First-principles data

According to r²SCAN+rVV10, AgVP₂S₆ (space group P2/c) has a largest spin moment within a sphere of 1.63 μB. According to DFT-r2SCAN, Ti12PdAl3 (space group P4/mmm) has a largest spin moment within a sphere of 0.45 μB, a mean spin splitting in the top 1 eV of filled states of 0.040 eV, a mean spin splitting in the bottom 1 eV of empty states of 0.053 eV and a best other order less best altermagnet of -6.0 meV per magnetic atom. At the r²SCAN+U level, Cs₂ZnMnF₆ (space group Fm3̄m) shows a largest spin moment within a sphere of 4.33 μB. According to r²SCAN+U, Li2NiO2 (space group P-3m1) has a largest spin moment within a sphere of 1.69 μB. At the DFT-r2SCAN level, MnNi₇As₂ (space group I4/mmm) shows a largest spin moment within a sphere of 3.68 μB. At the DFT-r2SCAN level, Ag3Cr3TiS8 (space group Cm) shows a largest spin moment within a sphere of 2.73 μB. According to r²SCAN+U, Ag₃FeF₈ (space group P1) has a largest spin moment within a sphere of 4.02 μB. At the DFT-r2SCAN level, Ti₂FeNiIr₂Al₂ (space group P4̄m2) shows a largest spin moment within a sphere of 1.45 μB. At the r²SCAN+U+rVV10 level, CrF₅ (chromium(V) fluoride) (space group Pbcm) shows a largest spin moment within a sphere of 0.84 μB and a best other order less best altermagnet of -0.6 meV per magnetic atom. According to r²SCAN+U, Np₂O(PO₄)₂ (space group Cmce) has a largest spin moment within a sphere of 2.48 μB and a best other order less best altermagnet of -3.0 meV per magnetic atom. According to DFT-r2SCAN, Co₄PdGa₅ (space group P4/mmm) has a largest spin moment within a sphere of 0.91 μB. At the r²SCAN+U level, Mn₃O₄ (manganomanganic oxide) (space group I4₁/a) shows a largest spin moment within a sphere of 4.04 μB and a best other order less best altermagnet of -3.5 meV per magnetic atom. In experiments on Mn3O4 (I41/amd), the ordered moment is 4.2 μB (give or take 0.1, for Mn²⁺ on the tetrahedral site, the largest, at 10 K, by neutron diffraction, on a powder of the natural mineral). At the DFT-r2SCAN level, Ti₃Cr₂Ge₃ (space group P6₃/mcm) shows a largest spin moment within a sphere of 2.58 μB, a mean spin splitting in the top 1 eV of filled states of 0.072 eV, a mean spin splitting in the bottom 1 eV of empty states of 0.039 eV, a largest spin polarisation of a current of 0.0 % and a best other order less best altermagnet of 36 meV per magnetic atom. According to DFT-r2SCAN, Cr₂Ru₂N (space group R3̄m) has a largest spin moment within a sphere of 1.51 μB. According to DFT-r2SCAN, Sc₈CoZn₂ (space group C2/m) has a largest spin moment within a sphere of 1.33 μB. According to DFT-r2SCAN, Ta3Nb4Co6 (space group R-3m) has a largest spin moment within a sphere of 1.09 μB and a best other order less best altermagnet of -17 meV per magnetic atom.